Laboratory data

Q: What unit-cell volume has been measured for Sr3SnO (cubic antiperovskite, Pm-3m, 5 atoms per cell, single crystal, literature diffraction value)?
A: 135.7 Å³, or 27.15 Å³ per atom.